When magnesium incorporated on the holmium sublattice (Mg_Ho) in CsK2Ho(PO4)2 in P-3m1 is calculated with r2SCAN with HSE06 band edges (remark: further charges may be stable; 4f levels left out), the ε(0/−) − E_v is 1.81 eV and the E_c − ε(0/−) is 5.00 eV.

We ran DFT (r2SCAN) on calcium palladium platinum boride (Ca3PdPt6B2) in R-3m and found that its absorption cross section per unit volume of a small sphere in water from 400 to 700 nm is 20 μm²/μm³ and its absorption cross section per unit volume of a small sphere in water from 700 to 1350 nm is 3.8 μm²/μm³.

When manganese palladium phosphide (MnPd5P) in P4/mmm is calculated with DFT (PBEsol), the calculated energy gap is 0.00 eV.

When germanium-silicon-tellurium glass (19 at.% Ge, 22 at.% Si and 59 at.% Te) is calculated with r2SCAN with HSE06's shift (remark: a learned potential made the glass; this method failed a lab check: Tauc gap, between like materials), the calculated Tauc bandgap E_g is 0.818 eV.

In the lab, Ba5SiO4Cl6 (C2/c) shows a volume of 24.78 Å³/atom (diffraction). When Ba5SiO4Cl6 in C2/c is calculated with DFT (r2SCAN), the V/N is 25.0 A^3/atom.

We ran PET-OMat-S (machine-learned potential) on nickel silver telluride (NiAgTe) in F-43m and found that its polycrystalline longitudinal sound velocity is 3.653 km s⁻¹, its transverse wave speed c_T in a polycrystalline solid is 1.489 km s⁻¹ and its Debye temperature from elastic wave velocities is 186.8 K.

When CaPd2Ag3 intermetallic in P6/mmm is calculated with DFT (r2SCAN), the formation energy from the elements is -0.31 eV per atom.

We ran DFT (r2SCAN) on Zr2Ir3Pt3 intermetallic in Pmmm and found that its V/N is 15.8 A^3/atom.